Simulation summary

Task: estimate the GGA-PBEsol result for AlB2-type VB<sub>2</sub>.
Answer: density of electronic states g(E) within roughly 0.4 eV on either side of the Fermi level 0.375 states/eV per atom, Hill-averaged shear modulus G<sub>H</sub> 259.2 GPa, E<sub>Hill</sub> 603.6 GPa, single-crystal elastic constant C11 714.2 GPa, single-crystal elastic constant C12 122.2 GPa and single-crystal elastic constant C13 132.4 GPa
In experiments on it, the Young's modulus is 510 GPa.

Q: What does r²SCAN give for Nb<sub>3</sub>Mn<sub>8</sub>Al<sub>5</sub> [#139]?
A: The formation energy from the elements is -0.25 eV atom⁻¹.

Task: estimate the GGA-PBEsol result for the (100) surface plane of La<sub>3</sub>Ni<sub>2</sub>B<sub>2</sub>N<sub>3</sub> [#139] (5.6 Å film).
Answer: nearest-neighbor distance averaged over all atoms 1.941 Å, slab thickness d between the centres of the outermost atoms 3.696 Å and shortest interatomic distance 1.373 Å

Q: What does PBEsol, for the best-conducting or the mean polarisation give for Ti2Se2S [Immm] (wavelength: 633, thickness: 200)?
A: The energy of the lowest-lying plasmon mode for the most conducting or the mean polarization is 20.13 eV.

Task: estimate the GGA-PBE result for InSc2N3 [P-3m1] (+1.6% biaxial strain in the (0001) plane).
Answer: E(ε) − E(0) 7.600 meV atom⁻¹ and average in-plane stress (tensile positive) 6.600 GPa

Task: estimate the GGA-PBE result for TaHfC<sub>2</sub> [#164].
Answer: density of electronic states g(E) within roughly 0.2 eV on either side of the Fermi level 0.283 states/eV per atom and average Fermi velocity 6.074 10⁵ m/s

Task: estimate the r²SCAN result for U2AsP [R-3m].
Answer: formation energy from the elements -1.27 eV atom⁻¹

Q: What does PET-OMat-S (machine-learned potential) give for ordered Ga<sub>0.25</sub>Al<sub>0.75</sub>Sb [#121]?
A: The atomic volume is 30.2 Å3/atom.

Task: estimate the r²SCAN result for KCO<sub>3</sub> [#5].
Answer: formation energy from the elements -1.53 eV atom⁻¹

Task: estimate the r²SCAN result for BaZnO2 [C2/c].
Answer: D<sub>calc</sub> 5.30 g/cm^3 and E<sub>coh</sub> 4.37 eV atom⁻¹

Task: estimate the r2SCAN+D4 result for HfNCl [#166].
Answer: formation energy from the elements -2.19 eV atom⁻¹

Task: estimate the PET-MAD-S 1.6 (machine-learned potential) result for half-Heusler LiZnN.
Answer: atomic volume 9.6 Å3/atom
In the lab, it shows a volume of 9.67 Å³/atom (diffraction).

Task: estimate the a learned potential, quasi-harmonic to first order, on a structure that the potential relaxed and DFT didn't result for Sc<sub>2</sub>CSb [#194].
Answer: mean linear thermal expansivity at 300 K calculated with a machine-learned force field (MLFF) 11.0 10⁻⁶/K, mean linear thermal expansion coefficient from 300 to 1000 K predicted by a machine-learning potential 11.9 10⁻⁶/K, average Grüneisen parameter at 300 K from a machine-learning potential 1.77, thermal pressure coefficient at 300 K from a machine-learning potential 3.53 MPa/K, MLIP-predicted coefficient of thermal expansion α<sub>a</sub> at 300 K 11.0 10⁻⁶/K and linear thermal expansion coefficient along the b axis at 300 K from a machine-learned potential 11.0 10⁻⁶/K

Task: estimate the RPBE against the same mixture result for TiCoB [#189] (compare: mixture).
Answer: energy above the competing-phase mixture (RPBE) -39 meV atom⁻¹

Q: What does GGA-PBE give for PbLa<sub>2</sub>TiO<sub>6</sub> [#148]?
A: The static ε<sub>r</sub> is 114.2.

Task: estimate the r²SCAN result for In<sub>3</sub>AsS<sub>3</sub> [#38].
Answer: formation energy from the elements -0.60 eV atom⁻¹

Task: estimate the r²SCAN result for PtGeSe [#198].
Answer: formation energy from the elements -0.59 eV atom⁻¹

Q: What does r2SCAN+rVV10 give for cubic antiperovskite Ba<sub>3</sub>BiN?
A: The atomic volume is 33.5 Å3/atom.

Q: What does r²SCAN give for 2H-LiNbSe<sub>2</sub> [#194]?
A: The D<sub>calc</sub> is 5.84 g/cm^3, the energy above the lowest-energy combination of other phases is 38 meV atom⁻¹ and the E<sub>coh</sub> is 4.47 eV atom⁻¹.

Q: What does GGA-PBEsol give for B<sub>2</sub>NP [#115] (-1% uniaxial strain along [001])?
A: The single-crystal elastic constant C33 is 505.4 GPa, the single-crystal elastic constant C44 is 253.2 GPa, the E(ε) − E(0) is 1.242 meV atom⁻¹, the uniaxial stress (tension positive) is -4.527 GPa, the isotropic Poisson ratio (VRH) is 0.150 and the polycrystalline longitudinal sound velocity is 12.75 km/s.

Task: estimate the GGA-PBEsol result for HfZrCN [P3m1].
Answer: Θ<sub>D</sub> (elastic) 561.5 K

Task: estimate the r²SCAN result for ZrTa6B4C5 [P-6m2].
Answer: atomic volume 10.6 Å3/atom

Task: estimate the HSE06+D3 result for ZrSe<sub>2</sub>S [#11].
Answer: formation energy from the elements -1.34 eV atom⁻¹

Q: What does B3LYP give for geikielite (MgTiO<sub>3</sub>) [#148]?
A: The theoretical band-gap energy is 5.47 eV.
In the lab, it shows a band gap of 3.7 eV (298 K).

Task: estimate the r2SCAN+rVV10 result for ZnSc2Te4 [Fd-3m].
Answer: formation energy from the elements -1.17 eV atom⁻¹

Task: estimate the GGA-PBE result for the (103) surface of NbSiS [Immm].
Answer: workfunction 4.56 eV

Task: estimate the revPBE+D3(BJ) result for zinc blende ZnO (at 3 GPa).
Answer: hole effective mass m<sub>h</sub>* harmonically averaged over directions 0.422 m_e
In experiments on ZnO (wurtzite, P63mc) at ambient pressure, the hole mass is 0.59 m_e.

Q: What does r2SCAN+D3(BJ) give for a nanosheet of monoclinic GeAs (2 layers) (remark: doubtful)?
A: The electron effective mass m* is 0.18 m_e.

Task: estimate the r2SCAN+D4 result for Ga<sub>2</sub>SeS<sub>2</sub> [#44].
Answer: D<sub>calc</sub> 4.18 g/cm^3

Task: estimate the GGA-PBEsol result for hcp Lu (-2% uniaxial strain along [0001]).
Answer: bulk resistivity × MFP, basal plane 13.54 10⁻¹⁶ Ω m², c-axis resistivity scaling figure of merit (ρ<sub>0λ</sub>) 5.688 10⁻¹⁶ Ω m², E(ε) − E(0) 3.342 meV atom⁻¹ and uniaxial stress (tension positive) -1.988 GPa

Task: estimate the r2SCAN+rVV10 result for SrRhAs [#198].
Answer: formation energy from the elements -0.99 eV atom⁻¹

Q: What does r²SCAN give for Pd<sub>2</sub>AuZn [#123]?
A: The compression modulus is 163 GPa.